First-principles data

MS-B86bl gives hexagonal TiCrP (P-62m) (ε_biax = +2.4% in the (0001) plane) a volume of 13.1 Å³/atom. In the lab, unstrained TiCrP (P-62m) shows a volume of 12.96 Å³/atom (diffraction).
HSE06 hybrid DFT predicts that orthorhombic Zr2VB4 (Immm) (ε_biax = -2.4% in the (001) plane) has a volume of 10.6 Å³/atom.
r2SCAN meta-GGA predicts that orthorhombic Sr2MgRhO5 (Cmc21) has a volume of 12.8 Å³/atom.
r²SCAN+U+rVV10 predicts that Mn2CrSbS6 (C2/m) has a volume of 20.3 Å³/atom.
r2SCAN meta-GGA gives Y2MgIr4Si3 (P-4m2) a volume of 17.1 Å³/atom.
r2SCAN meta-GGA predicts that trigonal K16Na16HfO3(TeO3)15 (P3) has a volume of 17.6 Å³/atom.
rev-vdW-DF2 gives rhombohedral Ag2TiCl6 (R-3) a volume of 22.6 Å³/atom.
mBEEF predicts that rhombohedral CdScAsSe (R3m) has a volume of 29.1 Å³/atom.
r2SCAN meta-GGA gives tetragonal Ru2Al3 (I4/mmm) (uniaxial strain ∥ [100]: -2%) a volume of 13.4 Å³/atom.
CHGNet 0.3.0 (machine-learned potential) gives Ca6VSO7 (F-43m) a volume of 15.8 Å³/atom.
vdW-DF-cx gives CaAuZn2Ge (I4mm) a volume of 18.8 Å³/atom.
r2SCAN meta-GGA predicts that monoclinic TiAu6Pb (C2/m) has a volume of 19.2 Å³/atom.
r2SCAN meta-GGA predicts that tetragonal NbMoAl6 (P4/mmm) has a volume of 15.4 Å³/atom.
r2SCAN meta-GGA predicts that orthorhombic BaMg2S3 (Cmcm) has a volume of 26.3 Å³/atom.
r2SCAN meta-GGA gives trigonal InHfSbO6 (P-31c) a volume of 12.4 Å³/atom.
r2SCAN meta-GGA gives SrDy2O4 (Pnma) a volume of 14.6 Å³/atom.
r2SCAN meta-GGA gives orthorhombic Y2PtCu (Amm2) a volume of 21.9 Å³/atom.
r²SCAN+rVV10 predicts that hexagonal CsPd2In9 (P6/mmm) has a volume of 25.8 Å³/atom.
DFT (PBEsol) predicts that Pd3Ni3GeSi2 (P-6) has a volume of 12.6 Å³/atom.
r²SCAN+rVV10 gives orthorhombic AlNb4Te4 (Pbam) a volume of 26.4 Å³/atom.
HSE06 hybrid DFT predicts that monoclinic Ba3Al2In4 (C2/m) (6 GPa) has a volume of 28.3 Å³/atom.
r2SCAN meta-GGA gives cubic ZrMnSb (F-43m) a volume of 21.1 Å³/atom.
HSE06 hybrid DFT gives cubic CaZrO3 (Pm-3m) a volume of 13.8 Å³/atom. In the lab, it shows a volume of 12.99 Å³/atom (diffraction).
r²SCAN+rVV10 gives monoclinic Y6Bi5Sb (C2/m) a volume of 30.9 Å³/atom.
r2SCAN meta-GGA predicts that monoclinic Mg2HfTaN4 (P2/m) has a volume of 10.8 Å³/atom.
MACE-MPA-0 (machine-learned potential) gives Zn4S2SeTe (P3m1) a volume of 23.4 Å³/atom.
HSE06 hybrid DFT gives orthorhombic ordered K0.5Na0.5Mg0.25Zn0.75P (Fmm2) a volume of 21.9 Å³/atom.
DFT (PBEsol) gives ilmenite-type magnesium metastannate (R-3) a volume of 11.3 Å³/atom.
r2SCAN meta-GGA gives tetragonal MgTaN2 (I41/amd) a volume of 10.2 Å³/atom.
r²SCAN+rVV10 predicts that tetragonal CmSbSe (P4/nmm) has a volume of 25.9 Å³/atom.
r²SCAN+SOC gives tetragonal Ba4LiZn (P4/mmm) a volume of 47.1 Å³/atom.
r2SCAN meta-GGA gives trigonal ordered Rb0.5K1.5SeO3 (P-3) a volume of 19.9 Å³/atom.